Simulation summary

## thallium silver iodide (Tl₂AgI₃) in No. 148
DFT-HSE06 results
electronic permittivity: 6.10
refractive index: 2.47
birefringence: 0.026
reflectance below the gap: 0.179
electronic polarisability: 31.0 Å³ per formula unit

## YRhO3 in Pnma
DFT-HSE06 results
electronic permittivity: 6.15
refractive index: 2.48
birefringence: 0.101
reflectance below the gap: 0.181
electronic polarisability: 8.60 Å³ per formula unit

## CuSbF6 in Fm-3m
DFT-HSE06 results
electronic permittivity: 4.45
refractive index: 2.11
birefringence: 0.000
reflectance below the gap: 0.127
electronic polarisability: 16.7 Å³ per formula unit

## magnesium boron nitride in No. 123
DFT-HSE06 results
electronic permittivity: 4.37
refractive index: 2.09
birefringence: 0.199
reflectance below the gap: 0.124
electronic polarisability: 9.42 Å³ per formula unit

## zinc gallate spinel
DFT (LDA) results
electronic permittivity: 4.15
expt.: electronic permittivity = 3.78 (single crystal, infrared ellipsometry)

## silver aluminum chromium selenide (AgAlCr₄Se₈) in No. 216
r2SCAN and HSE06 results
electronic permittivity: 9.02
ionic permittivity: 2.18
refractive index: 3.00
birefringence: 0.000
reflectance below the gap: 0.250
electronic polarisability: 52.3 Å³ per formula unit

## Rb₂Ga₂P₂S₉ in No. 31
r2SCAN and r2SCAN+rVV10 results
electronic permittivity: 3.91
ionic permittivity: 2.31
refractive index: 1.98
birefringence: 0.037
reflectance below the gap: 0.108
electronic polarisability: 47.4 Å³ per formula unit

## Lu2SiO5 in P21/c
DFT-HSE06 results
electronic permittivity: 3.34
refractive index: 1.83
birefringence: 0.023
reflectance below the gap: 0.086
electronic polarisability: 10.2 Å³ per formula unit
expt.: Lu2SiO5 (C2/c): refractive index = 1.82

## sodium zinc orthosilicate in No. 33
DFT-r2SCAN results
electronic permittivity: 2.63
ionic permittivity: 4.84
refractive index: 1.62
birefringence: 0.017
reflectance below the gap: 0.056
electronic polarisability: 8.42 Å³ per formula unit

## niobium vanadium oxide (NbV₂O₆) in No. 1
DFT-HSE06 results
electronic permittivity: 5.35
refractive index: 2.31
birefringence: 0.148
reflectance below the gap: 0.157
electronic polarisability: 14.6 Å³ per formula unit

## CsMgPO4·6H2O in P63mc
r2SCAN and r2SCAN+rVV10 results
remark: has imaginary modes
electronic permittivity: 2.30
ionic permittivity: 4.49
refractive index: 1.52
birefringence: 0.011
reflectance below the gap: 0.042
electronic polarisability: 17.4 Å³ per formula unit

## BiGeSbO₆ in No. 163
DFT-r2SCAN results
electronic permittivity: 4.63
ionic permittivity: 19.9
refractive index: 2.15
birefringence: 0.001
reflectance below the gap: 0.134
electronic polarisability: 15.0 Å³ per formula unit

## Mg₂Se₃O₈ in No. 15
DFT-r2SCAN results
electronic permittivity: 3.12
refractive index: 1.77
birefringence: 0.289
reflectance below the gap: 0.077
electronic polarisability: 18.6 Å³ per formula unit
highest polar longitudinal frequency: 878 cm-1

## LiNO₂·H₂O in No. 14
r2SCAN and r2SCAN+rVV10 results
electronic permittivity: 2.20
ionic permittivity: 1.80
refractive index: 1.48
birefringence: 0.196
reflectance below the gap: 0.038
electronic polarisability: 4.68 Å³ per formula unit

## TlFeSe2 in C2/m
DFT-HSE06 results
electronic permittivity: 8.47
refractive index: 2.91
birefringence: 0.335
reflectance below the gap: 0.239
electronic polarisability: 17.7 Å³ per formula unit

## Cs2ThCl6 in P-3m1
DFT-HSE06 results
electronic permittivity: 2.78
refractive index: 1.67
birefringence: 0.021
reflectance below the gap: 0.063
electronic polarisability: 26.2 Å³ per formula unit